{"compound": "In2Ba3O6", "space_group": "I4/mmm", "method": "HSE06+BSE", "binding energy of the lowest direct exciton [eV]": 0.443}
{"compound": "VPd4Al", "space_group": "P4/mmm", "method": "r²SCAN", "elastic constant (C11) [GPa]": 271, "elastic constant (C12) [GPa]": 89.3, "elastic constant (C13) [GPa]": 144, "elastic constant (C33) [GPa]": 223, "elastic constant (C44) [GPa]": 86.4, "elastic constant (C66) [GPa]": 43.0}
{"compound": "CuRh5Sc2Si2", "space_group": "P4/mbm", "method": "r²SCAN", "mean Bader basin volume (Sc) [Å³]": 10.3, "mean Bader basin volume (Rh) [Å³]": 18.8, "mean Bader basin volume (Cu) [Å³]": 12.5, "mean Bader basin volume (Si) [Å³]": 10.0}
{"compound": "TaTe2", "space_group": "C2/m", "method": "r2SCAN+rVV10", "states at the Fermi level [per eV per atom]": 0.019}
{"compound": "CdIn2SnBr6", "space_group": "P4mm", "method": "r2SCAN + spin-orbit coupling", "valence spin splitting [meV]": 0.00, "valence spin splitting coefficient α [eV Å]": 0.11, "conduction spin splitting [meV]": 0.00, "conduction spin splitting coefficient α [eV Å]": 0.07}
{"compound": "β-Si3N4", "system": "nearest-neighbor P_Si–O_i pair", "method": "HSE06", "remark": "the host may rearrange around O_i(-2)", "binding energy (positive if they attract) (Fermi level at mid-gap) [eV]": 1.90}
{"compound": "Sn2Al3NiCa3", "space_group": "P-62m", "method": "r²SCAN", "mean Bader charge (Ca) [e]": 1.33, "mean Bader charge (Ni) [e]": -1.52, "mean Bader charge (Al) [e]": 0.36, "mean Bader charge (Sn) [e]": -1.77}
{"compound": "MoInBa2O6", "space_group": "I4/mmm", "method": "r2SCAN+U", "energy above hull [meV/atom]": 0.0, "density [g/cm³]": 6.82}
{"compound": "Ba2Al2S5", "space_group": "C2/c", "system": "(100) surface, ending in S over S and Ba", "method": "r2SCAN+rVV10", "surface energy [J/m2]": 0.52}
{"compound": "CoNi", "space_group": "P-6m2", "system": "(11-20) surface, 3.7 Å film", "method": "PBEsol", "surface energy [J/m2]": 2.89}
{"compound": "VFr3Br6", "space_group": "R-3c", "method": "r2SCAN+U+rVV10", "magnetisation [T]": 0.055}
{"compound": "Mg2Pb2S3Se", "space_group": "Pmm2", "method": "evGW0@r2SCAN", "theoretical band gap [eV]": 1.74}
{"compound": "NbSrRb5As4", "space_group": "Cc", "method": "r2SCAN+rVV10", "band centre from the valence band top (filled shells, As 4p) [eV]": -1.13}
{"compound": "ZrGeTe3Se", "space_group": "Cmc21", "method": "r2SCAN + spin-orbit coupling", "remark": "The undoped crystal's own electrons and holes change the coefficient by 10 μV/K or more up to 10¹⁸ per cm³ at 600 K and up to 10¹⁹ at 900 K, and the second set's often at heavier doping and lower temperature too. Those values hang on the gap, and on giving electrons and holes the same relaxation time. r2SCAN usually makes a gap too narrow. HSE06 gives these bands a gap of 0.84 eV", "undoped conductivity over relaxation time (300 K) [×10¹⁸ per Ω m s]": 3e-05, "undoped conductivity over relaxation time (600 K) [×10¹⁸ per Ω m s]": 0.019, "undoped conductivity over relaxation time (900 K) [×10¹⁸ per Ω m s]": 0.21}
{"compound": "Yb2O2Se", "space_group": "P-3m1", "system": "at a pressure of 3 GPa", "method": "r²SCAN", "volume [Å³/atom]": 15.8, "measured": "Yb2O2Se (P-3m1) at ambient pressure: volume 16.41 Å³/atom (diffraction)"}
{"compound": "V2P", "space_group": "Pnma", "method": "r²SCAN", "highest phonon frequency [cm-1]": 508, "mean phonon frequency [cm-1]": 278, "Debye temperature of the mean phonon frequency [K]": 534, "widest phonon gap [cm-1]": 20, "zero point energy [meV/atom]": 51.8, "isochoric specific heat at 298 K [J/(g K)]": 0.479}